compound & symmetry & functional & energy of formation [eV/atom] & experiment \\
\hline
Mg2Ta2Ru3Pt & Pn-3m & DFT-PBE & -0.45 & - \\
potassium hexafluoroprotactinate(V) (KPaF6) & P-31c & DFT-r2SCAN & -3.83 & - \\
FeI2F & P42/mmc & r2SCAN+rVV10 & -1.04 & - \\
K2FeF5 & C2/m & DFT-r2SCAN & -2.91 & - \\
SrHf(PO4)2 & C2/m & DFT-r2SCAN & -3.08 & - \\
AsP3 & R-3m & PBE+D3(BJ) & 0.01 & - \\
ZrOF & P4/mmm & DFT-r2SCAN & -3.43 & - \\
NaLu2HF6 & C2/m & DFT-HSE06 & -3.46 & - \\
Ti3Os & Pm-3n & DFT-r2SCAN & -0.32 & - \\
LaZn5 & P6/mmm & PET-OMAD-S (machine-learned potential) & -0.28 & formation enthalpy = -188 kJ/mol (at 298 K, by solution calorimetry in tin) \\
EuLuAgTe3 & Cmcm & r2SCAN+rVV10 & -1.32 & - \\
Pb2HgTe3 & P-3m1 & PET-OMat-S (machine-learned potential) & -0.25 & - \\
TaMo3 & P4/mmm & DFT-PBEsol & -0.13 & - \\
BiTaO4 & C2221 & DFT-r2SCAN & -2.24 & - \\
SrLuMgInSe5 & Cmc21 & r2SCAN+rVV10 & -1.62 & - \\
K2Tl2SiTe4 & Cc & r2SCAN+rVV10 & -0.63 & - \\